Computed values

[r²SCAN with HSE06 band edges] SrCuSbOSe2 (P2_1/m, monoclinic), La atom occupying a Sr lattice site, in the growth regime where the defect forms most readily: formation energy for EF in the middle of the band gap = 0.64 eV
[r²SCAN+rVV10] GaxIn1−xSb (x = 0.244) (F-43m, cubic), randomly mixed alloy: average nearest-neighbor distance d(Ga–Sb) = 2.67 Å, average nearest-neighbor distance d(In–Sb) = 2.82 Å
[r²SCAN] La2Cu3Ga (Pmm2): spectral reflectance R(λ) at 450 nm = 45 %, spectral reflectance R(λ) at 550 nm = 54 %, spectral reflectance R(λ) at 633 nm = 70 %, spectral reflectance R(λ) at 650 nm = 71 %
[rVV10] C2H7N3O2 (P-1, triclinic), P = 2 GPa: volume = 7.3 Å³ per atom; vs observed: C2H7N3O2 (P-1) at ambient pressure: volume 7.98 Å³/atom (293 K, diffraction)
[r²SCAN] indium nitrate (Cc, monoclinic): αe = 15.5, dimensionless Fröhlich hole–phonon coupling constant = 16.1, effective longitudinal optical phonon frequency = 39 meV
[r²SCAN] Sr2AuZn2 (Amm2, orthorhombic): position of the reflectivity dip = 470 nm, reflectivity at the dip = 45 %
[r²SCAN+rVV10] SbBO3 (P2_1/c, monoclinic): electron m* (∥ b) = 0.79 m0, electron effective mass along a direction 22° from [101] = 0.89 m0, electron effective mass along a direction 7° from [10−1] = 1.5 m0
[r²SCAN+rVV10] C4H7LiO2 (P21/c): centre-to-centre layer separation in the crystal = 11.57 Å, shortest interlayer contact = 2.55 Å